Calculated properties

r2SCAN+rVV10 predicts that SiON glass (38.3 at.% Si, 32.1 at.% O and 29.6 at.% N) (remark: a learned potential made the glass) has a harmonic phonon specific heat at 100 K of 0.196 J/(g K), a harmonic phonon specific heat at 150 K of 0.348 J/(g K), a harmonic phonon specific heat at 200 K of 0.486 J/(g K), a harmonic phonon specific heat at 250 K of 0.605 J/(g K), a harmonic phonon specific heat at 300 K of 0.706 J/(g K) and a harmonic phonon specific heat at 400 K of 0.860 J/(g K).
GW (G₀W₀@r2SCAN) gives the lanthanum tantalum oxide LaTa3O9 in C2/m, monoclinic a Z_VBM of 0.75, a quasiparticle weight at the conduction band minimum of 0.81 and a calculated fundamental gap including spin–orbit effects of 4.10 eV. Experimentally, LaTa3O9 (perovskite) has a band gap of 3.87 eV.
DFT (r2SCAN) gives GdCdGa in P-62m (remark: the magnetic order is undecided) a largest atom-resolved magnetic moment of 7.17 Bohr magnetons, a volume magnetization μ_0M of 0.00 T, an absolute spin polarisation at the Fermi level of 0.00 % and an energetic preference for ferromagnetism over the lowest-lying alternative ordering of -23 meV per magnetic atom.
DFT (r2SCAN) gives BaSrAuGe2Si in Fmmm a wavelength of the dip in R(λ) of 410 nm and a reflectance at the local minimum of the reflection spectrum of 40 %.
r2SCAN+rVV10 with HSE06 band edges gives the interface between Ru(0001) and PbWO4(001) an E_c − E_F at the interface of 1.81 eV.
DFT (r2SCAN) gives intermetallic Sc2AgZn in Cmcm, orthorhombic an electron-phonon interaction constant lambda of 0.454 and an electron mean free path at 300 K of 4.181 nm.
DFT (r2SCAN) predicts that intermetallic Y3Pt2Ga9 in Immm, orthorhombic has an average QTAIM atomic volume of Y of 15.8 Å³, an average QTAIM atomic volume of Pt of 23.6 Å³ and an average QTAIM atomic volume of Ga of 17.9 Å³.
DFT (r2SCAN) gives the gadolinium cobalt hydride GdCoH3 in Cmcm, orthorhombic a calculated band gap E_g of 0.1 eV.
DFT (r2SCAN) gives intermetallic Li3Mg4In in R-3m, rhombohedral a magnetic moment per atom of 0.0 μB/atom.
DFT (r2SCAN) gives Pd5SbAs in P4/mmm an electronic density of states N(E_F) with SO coupling of 0.64 per eV per atom.
DFT (LDA) gives RbICl2 in P63/mmc, hexagonal an enthalpy of formation of -1.3 eV atom⁻¹. In the lab, RbICl2 (Pnma) shows a formation enthalpy of -491.3 kJ/mol, or -1.273 eV/atom (powder, reaction calorimetry with aqueous silver nitrate).
optPBE-vdW gives CuAu-ordered CuInS2 in P-4m2 an average volume per atom of 22 Å^3/atom. Experiment gives CuInS2 (I-42d) a volume of 21.20 Å³/atom (diffraction).
HSE06+BSE predicts that Tl2SrSe2O8 in R-3m, rhombohedral has an E_b (lowest direct exciton) of 1.369 eV, an E_opt (first bright exciton) of 5.026 eV and a refractive index at 589 nm including excitonic effects of 2.017.
DFT (r2SCAN) gives the niobium platinum carbide Nb4PtC2 in Cmcm, orthorhombic a NN Nb–C separation of 2.18 Å and a NN Nb–Pt separation of 2.64 Å.
DFT (r2SCAN) gives the rhodium germanide RhGe2 in I4/mcm, tetragonal a real part of the dielectric function at 633 nm of -1.6 and an absorptive part ε_2 of the complex permittivity for 633 nm light of 21.
DFT (r2SCAN) gives Hf2RuAu in Fm-3m a lowest q = 0 optical phonon frequency ν_opt (minus sign if imaginary) of 62.20 cm⁻¹.